AlTiFe₂ (Fm3̄m); r2SCAN; ΔE_hull: 40 meV per atom; electronic density of states at the Fermi level N(EF): 0.57 per eV per atom; unenhanced Sommerfeld coefficient γ: 5.40 mJ/(mol K²); D_calc: 6.26 g/cc
TiTe₂ (Fd3̄m); PET-OMAD-S (machine-learned potential); lowest zone-centre optic mode frequency (negative when imaginary): 71.42 cm-1; orientation-averaged linear thermal expansion coefficient αL(300 K): 14.97 ppm/K; macroscopic Grüneisen parameter at 300 K: 1.249; molar heat capacity at constant pressure and 300 K: 73.20 J/(mol K); entropy at 298.15 K: 121.14 J/(mol K)
Zr₇Hf₂ (P6̄2m); r2SCAN; ΔE_hull: 54 meV per atom; cohesive energy: 5.81 eV/atom; electronic density of states at the Fermi level N(EF): 1.07 per eV per atom; unenhanced Sommerfeld coefficient γ: 22.77 mJ/(mol K²); D_calc: 7.95 g/cc; formation enthalpy with spin-orbit coupling: 0.033 eV/atom
Fe7Al (Fm-3m), on the lattice of Ni7Al; PBEsol+DMFT; linear specific heat coefficient γ: 96.56 mJ/(mol K²)
CrBiSe₂ (R3̄m); r2SCAN+rVV10; ΔE_hull: 16 meV per atom; cohesive energy: 3.52 eV/atom; electronic density of states at the Fermi level N(EF): 0.14 per eV per atom; unenhanced Sommerfeld coefficient γ: 1.36 mJ/(mol K²); D_calc: 7.14 g/cc; formation enthalpy with spin-orbit coupling: -0.590 eV/atom
Sn₂InSc₂ (P4/mbm); r2SCAN; ΔE_hull: 137 meV per atom; cohesive energy: 3.83 eV/atom; electronic density of states at the Fermi level N(EF): 0.62 per eV per atom; unenhanced Sommerfeld coefficient γ: 7.30 mJ/(mol K²); D_calc: 6.15 g/cc; formation enthalpy with spin-orbit coupling: -0.436 eV/atom
AlCu₂Pt₂Co (Fmm2); PBEsol+DMFT; linear specific heat coefficient γ: 29.406 mJ/(mol K²)
YZrCu (C2/m); r2SCAN; ΔE_hull: 72 meV per atom; cohesive energy: 4.66 eV/atom; electronic density of states at the Fermi level N(EF): 1.00 per eV per atom; unenhanced Sommerfeld coefficient γ: 7.05 mJ/(mol K²); D_calc: 6.16 g/cc
VCuZn3 (C2/m); r2SCAN; cohesive energy: 2.61 eV/atom; electronic density of states at the Fermi level N(EF): 0.38 per eV per atom; unenhanced Sommerfeld coefficient γ: 4.45 mJ/(mol K²); D_calc: 7.67 g/cc
PtCaGe (Pnma); r2SCAN; ΔE_hull: 0.0 meV per atom; cohesive energy: 4.86 eV/atom; electronic density of states at the Fermi level N(EF): 0.41 per eV per atom; unenhanced Sommerfeld coefficient γ: 2.88 mJ/(mol K²); D_calc: 8.69 g/cc; formation enthalpy with spin-orbit coupling: -0.962 eV/atom
amorphous Co42Fe39B19; r2SCAN (remark: a learned potential made the glass); vibrational entropy at 300 K: 2.99 k_B per atom; energy of zero-point motion: 48.2 meV per atom
SnNb₁₂Sb₃ (Pmmm); r2SCAN; ΔE_hull: 0.0 meV per atom; cohesive energy: 5.84 eV/atom; electronic density of states at the Fermi level N(EF): 0.76 per eV per atom; unenhanced Sommerfeld coefficient γ: 28.6 mJ/(mol K²); D_calc: 8.98 g/cc; formation enthalpy with spin-orbit coupling: -0.330 eV/atom
V₂Ca₃Si₃O₁₂ (P1̄); r2SCAN+U; heat capacity Cv at 50 K: 22 J/(mol K); heat capacity Cv at 100 K: 106 J/(mol K); heat capacity Cv at 200 K: 256 J/(mol K); heat capacity Cv at 298 K: 342 J/(mol K); heat capacity Cv at 600 K: 446 J/(mol K); heat capacity Cv at 1000 K: 478 J/(mol K)
BiBa₃O₆ (R3̄); r2SCAN; ΔE_hull: 82 meV per atom; cohesive energy: 4.66 eV/atom; electronic density of states at the Fermi level N(EF): 0.64 per eV per atom; unenhanced Sommerfeld coefficient γ: 15.1 mJ/(mol K²); D_calc: 6.44 g/cc; formation enthalpy with spin-orbit coupling: -2.076 eV/atom
LaKP₄O₁₂ (P2₁); r2SCAN; heat capacity Cv at 50 K: 61 J/(mol K); heat capacity Cv at 100 K: 135 J/(mol K); heat capacity Cv at 200 K: 230 J/(mol K); heat capacity Cv at 298 K: 290 J/(mol K); heat capacity Cv at 600 K: 383 J/(mol K); heat capacity Cv at 1000 K: 421 J/(mol K); vs experimental value: heat capacity 288.9 J/(mol K) (monoclinic long-chain polyphosphate (type III), 298 K, DSC)
FeCo2B (Pnma); PBEsol+DMFT; linear specific heat coefficient γ: 46.96 mJ/(mol K²)
Al₃Fe (P4₂/mnm); r2SCAN; lattice vibrational entropy at 50 K: 3.2 J/(mol K); lattice vibrational entropy at 100 K: 17.2 J/(mol K); lattice vibrational entropy at 200 K: 54.8 J/(mol K); lattice vibrational entropy at 298 K: 86.0 J/(mol K); lattice vibrational entropy at 600 K: 150.0 J/(mol K); lattice vibrational entropy at 1000 K: 199.6 J/(mol K)
BaPd2SnSb (P4/nmm); PBEsol+DMFT; linear specific heat coefficient γ: 6.170 mJ/(mol K²)
PbZnYb (P6₃mc); r2SCAN; ΔE_hull: 0.0 meV per atom; cohesive energy: 2.58 eV/atom; electronic density of states at the Fermi level N(EF): 0.25 per eV per atom; unenhanced Sommerfeld coefficient γ: 1.74 mJ/(mol K²); D_calc: 10.26 g/cc; formation enthalpy with spin-orbit coupling: -0.480 eV/atom
a-Nb₂O₅-SiO₂-ZrO₂ (molar ratio 43.9:37.4:18.7); r2SCAN+rVV10 (remark: a learned potential made the glass; the cells have voids); vibrational entropy at 300 K: 2.20 k_B per atom; energy of zero-point motion: 79.0 meV per atom
In₄NiY (Cmcm); r2SCAN; ΔE_hull: 19 meV per atom; cohesive energy: 3.47 eV/atom; electronic density of states at the Fermi level N(EF): 0.30 per eV per atom; unenhanced Sommerfeld coefficient γ: 4.26 mJ/(mol K²); D_calc: 7.72 g/cc
Pt₂ZnNa₂O₆ (C2/m); r2SCAN; lattice vibrational entropy at 50 K: 14 J/(mol K); lattice vibrational entropy at 100 K: 54 J/(mol K); lattice vibrational entropy at 200 K: 141 J/(mol K); lattice vibrational entropy at 298 K: 218 J/(mol K); lattice vibrational entropy at 600 K: 384 J/(mol K); lattice vibrational entropy at 1000 K: 518 J/(mol K)
Sn₂Ir (Fm3̄m); r2SCAN; lattice vibrational entropy at 50 K: 16.2 J/(mol K); lattice vibrational entropy at 100 K: 47.7 J/(mol K); lattice vibrational entropy at 200 K: 92.7 J/(mol K); lattice vibrational entropy at 298 K: 121.2 J/(mol K); lattice vibrational entropy at 600 K: 172.8 J/(mol K); lattice vibrational entropy at 1000 K: 210.9 J/(mol K)
TaCoGe (P42/mmc); PBEsol+DMFT; linear specific heat coefficient γ: 4.674 mJ/(mol K²)